Calculated properties

Task: estimate the MACE-MPA-0 (machine-learned potential) result for Al3ScO6 (R-3).
Answer: mean atomic volume 10 Å³ per atom

Task: estimate the r2SCAN+rVV10 result for Zn(H2PO4)2·2H2O (P21/c).
Answer: mean atomic volume 9 Å³ per atom

Task: estimate the PBEsol result for Ga2NY4 (I4/mmm, tetragonal).
Answer: mean atomic volume 23 Å³ per atom

Task: estimate the PBEsol result for As2BaO6 (C2/c, monoclinic) (under uniaxial strain of +0.75% in the [001] direction).
Answer: mean atomic volume 14 Å³ per atom

Q: What does r2SCAN+SOC give for Ti8Hg (I4/mmm)?
A: The mean atomic volume is 17 Å³ per atom.

Q: What does EAM (force field) give for Ta3W5 (R32, rhombohedral)?
A: The mean atomic volume is 17 Å³ per atom.

Task: estimate the PBEsol result for Al8BaSr3 (P3m1, trigonal).
Answer: mean atomic volume 24 Å³ per atom

Task: estimate the SevenNet-l3i5 (machine-learned potential) result for AgS2Y (P2/m, monoclinic).
Answer: mean atomic volume 23 Å³ per atom

Q: What does r2SCAN+rVV10 give for CdI2-type GeI2 (P-3m1) (+0.75% biaxial strain in the (0001) plane)?
A: The mean atomic volume is 36 Å³ per atom.
Experiment gives unstrained GeI2 (P-6m2) a volume of 32.94 Å³/atom (diffraction).

Q: What does PET-MAD-S 1.6 (machine-learned potential) give for Ca3N6W2 (I4/mmm, tetragonal)?
A: The mean atomic volume is 13 Å³ per atom.

Q: What does r2SCAN+D3(BJ)-ATM give for CuHg7 (Fmmm, orthorhombic)?
A: The mean atomic volume is 22 Å³ per atom.

Task: estimate the PET-OMat-S (machine-learned potential) result for clinosafflorite (As2Co) (under uniaxial strain of +1% in the [010] direction).
Answer: mean atomic volume 16 Å³ per atom
When unstrained As2Co (P21/c) is measured, the volume is 15.42 Å³/atom (diffraction).

Task: estimate the r2SCAN result for Hf5N7Sc2 (R-3m, rhombohedral) (spin polarization neglected).
Answer: mean atomic volume 12 Å³ per atom